First-principles data

We ran HSE on full-Heusler Co2MnGe and found that its mean density of states in a window of roughly ±0.4 eV centred on EF is 0.369 states/eV per atom, its degree of spin polarisation around EF is -8.08 % and its largest local magnetic moment (spin contribution) is 3.563 μB. Experimentally, it has an ordered moment of 3.25 μB (for Mn, XMCD).
When tetragonal VCaF4 (I41md) is calculated with r²SCAN+U, the formation energy from the elements is -3.57 eV per atom.
When orthorhombic GeSi2Te4SeS (I212121) is calculated with HSE, the calculated Eg (direct) is 1.75 eV and the calculated E_gap with SO coupling is 1.51 eV.
When cubic HoBa2SbO6 (Fm-3m) is calculated with HSE (remark: not the ground state), the calculated max. energy gap near EF is 5.590 eV, the calculated energy separation between the highest filled and lowest empty states is 5.590 eV and the largest local magnetic moment (spin contribution) is 3.926 μB.
We ran vdW-DF-cx on monoclinic CdNb2Cl6 (C2/m) (remark: doubtful: it includes the strain energy of another functional's geometry) and found that its formation energy from the elements is -1.24 eV per atom.
We ran r²SCAN on Li2CuUSe4 (P2/m) and found that its calculated energy gap is 0.00 eV.
We ran HSE06 with spin–orbit coupling on negative charge carriers (e⁻) in hexagonal YRbTe2 (P63/mmc) and found that its maximum power factor divided by relaxation time at 300 K is 12 ×10¹⁰ W/(m K² s), its maximum power factor divided by relaxation time at 600 K is 34 ×10¹⁰ W/(m K² s) and its maximum power factor divided by relaxation time at 900 K is 61 ×10¹⁰ W/(m K² s).
When the (100) face of tetragonal Al2NbTi (I4/mmm) is calculated with r²SCAN, the γ_surf is 1.88 J/m^2.
When C12H22CoN4O6 (P-1) is calculated with r²SCAN+rVV10, the main component Vzz of the EFG tensor at Co is 11.8 ×10²¹ V/m², the electric field gradient asymmetry η at the cobalt nucleus is 0.64, the Co quadrupolar coupling magnitude is 120 MHz and the highest Co NQR frequency is 24.6 MHz.
We ran r²SCAN on La2YRu (Pnma) and found that its intraband plasma frequency is 1.87 eV, its rms Fermi velocity ⟨v_F²⟩^(1/2) is 1.99 ×10⁵ m/s, its ρλ is 30.3 ×10⁻¹⁶ Ω m², its minimum plasma energy ħω_p is 1.73 eV, its highest plasma frequency ωp in any direction is 1.97 eV and its product of bulk resistivity and mean free path (ρ0λ) along the optimal axis is 27.9 ×10⁻¹⁶ Ω m².
We ran r²SCAN+rVV10 on amorphous 78SiO2–16.5Na2O–5.5P2O5 (mol%) (remark: a learned potential made the glass) and found that its harmonic specific heat at 500 K is 0.995 kJ/(kg K) and its harmonic specific heat at 600 K is 1.05 kJ/(kg K).
When rhombohedral AuNCO (R-3) (at 4 GPa) is calculated with GGA-PBEsol (remark: without LO-TO splitting), the ω_max(Γ) is 2147 cm^-1.
We ran r²SCAN on Ti6Nb2CN7 (R-3m) and found that its formation energy from the elements is -1.67 eV per atom.
We ran r²SCAN shifted to the HSE06 gap on orthorhombic ZnSeO3 (Pbca) and found that its static refractive index n(0) is 1.87, its electronic part of the relative permittivity (εel) is 3.49, its RI at 589 nm is 1.90, its long-wavelength birefringence is 0.140, its optical anisotropy Δn (589 nm) is 0.150 and its Abbe no. is 38.
When rhombohedral Mg2SBr2 (R-3m) is calculated with r²SCAN+rVV10, the me* (∥ ab) is 0.37 m0 and the conduction-band effective mass along c is 5.4 m0.
When SrY2O4 (Pnma) is calculated with r²SCAN, the Raman shift Δν̃ of the most intense peak is 411 cm^-1, the percentage of the total Raman spectral area in the strongest line is 12, the scattering efficiency of the most intense Raman band is 23 ×10⁻⁹ per cm per sr, the spectrally integrated Raman efficiency (all bands) is 190 ×10⁻⁹ per cm per sr and the Tr(ε∞)/3 is 3.85.
When tetragonal Cr5W3 (P4/mmm) (lattice parameters set to V3Cr5 values) is calculated with r²SCAN, the frequency of the lowest Γ-point optical mode (negative values denote imaginary frequencies) is 83.90 cm^-1.
We ran r²SCAN on monoclinic Ti5HfC5 (C2/m) and found that its small-sphere absorption in water over the 400–700 nm range is 14 μm²/μm³ and its small-sphere absorption in water over the 700–1350 nm range is 5.1 μm²/μm³.
When V2CrAs4 (C2/m) is calculated with r²SCAN with spin–orbit coupling, the MAE per unit volume is 0.23 MJ/m³, the MCA energy is 0.057 meV per magnetic atom, the κ (magnetic hardness) is 1.38, the upper bound on (BH)_max is 30 kJ/m³ and the spin magnetization μ₀M is 0.39 T.
We ran AM05 on tetragonal NiPt3Fe2 (P4/mmm) and found that its magnetization M is 1.25 Bohr magnetons per atom.
We ran r²SCAN on tetragonal MgCs3H5 (I4/mcm) and found that its constant-volume temperature coefficient of the bandgap at 300 K is -0.55 meV/K, its electron-phonon zero-point renormalization of the band gap (fixed lattice) is -437 meV and its phonon-induced band gap shift at 300 K (fixed lattice, including zero-point motion) is -535 meV.
We ran r²SCAN on rhombohedral Ni9La2Ba (R-3m) and found that its shortest Ni–Ni distance is 2.45 angstrom, its La–Ni nearest-neighbor distance is 2.90 angstrom and its Ba–Ni nearest-neighbor distance is 2.95 angstrom.
When monoclinic Sn4AgMgBa4 (Cm) is calculated with OFR2, the mean density of states in a window of roughly ±0.4 eV centred on EF is 0.480 states/eV per atom.
When a (010) surface slab of BiNa2Fr (ca. 8 Å thick, in the ordered crystal's own setting, outermost Na sites occupied by K) is calculated with r²SCAN, the ionization energy is 1.79 eV.
When monoclinic RuSbS (P21) is calculated with HSE, the density ρ is 7.794 g/cm3, the average nearest-neighbor distance is 2.399 angstrom, the length of lattice vector a is 6.158 angstrom, the lattice parameter b is 6.150 angstrom, the cell length c is 6.242 angstrom and the interaxial angle β in the conventional cell is 113.2 degrees. Measurements on RuSbS (arsenopyrite type, P21/c) find a density of 7.76 g/cm³ (298 K, X-ray density).
When tetragonal IrNbTa2 (P4/mmm) is calculated with r²SCAN, the atomic volume is 16.8 Å^3/atom.
We ran HSE06 with spin–orbit coupling on negative charge carriers (e⁻) in trigonal WSc2O6 (P321) and found that its Seebeck coefficient α for a doping density of 1e+18/cm³ at 600 K is -662 μV/K, its Seebeck coefficient α for a doping density of 1e+19/cm³ at 600 K is -464 μV/K, its Seebeck coefficient α for a doping density of 1e+20/cm³ at 600 K is -268 μV/K and its Seebeck coefficient α for a doping density of 1e+21/cm³ at 600 K is -91 μV/K.
When trigonal Al2Pt2LaMg (P-3m1) is calculated with GGA-PBEsol, the mean density of states in a window of roughly ±0.2 eV centred on EF is 0.619 states/eV per atom, the direction-averaged Drude plasma frequency is 4.746 eV, the unscreened plasma energy in the basal plane is 5.103 eV, the ħω_p,c is 3.936 eV, the direction-averaged ρλ is 12.52 10⁻¹⁶ Ω m² and the ρ0λ within the basal plane is 11.07 10⁻¹⁶ Ω m².
We ran optB88-vdW on orthorhombic TiFe2O4 (Imma) (remark: in the model cell's axes, which needn't be the real crystal's) and found that its C11 is 210 GPa, its C12 is 121 GPa, its C13 is 137 GPa, its C33 is 219 GPa, its C44 is 42.2 GPa and its C66 is 26.6 GPa.
We ran r²SCAN on tetragonal Ga3Zn2Rh4 (I4/mmm) (spin-orbit: if heavy) and found that its r2SCAN electron-phonon resistivity at 300 K in the lowest-resistivity direction, including any SOC correction is 9.24 μΩ-cm, its resistivity anisotropy ρ_max/ρ_min (r2SCAN, with any spin-orbit correction) is 1.06, its phonon-limited resistivity at 77 K from the Ziman formula (r2SCAN, including any spin-orbit correction) is 1.54 μΩ-cm, its d ln ρe-ph/dT at T = 300 K (r2SCAN, SOC-corrected where applicable) is 0.359 % per K, its r2SCAN Drude scattering time τ of electrons at 300 K, including any SOC correction is 27.2 fs and its bare plasma frequency from the r2SCAN functional, after any correction for spin-orbit effects is 4.37 eV.
When trigonal Al6PdY2 (P-3m1) is calculated with OFR2, the atomic volume is 18.7 Å^3/atom.
When orthorhombic SnNi6W (Pmmn) is calculated with r²SCAN, the formation energy from the elements is -0.08 eV per atom.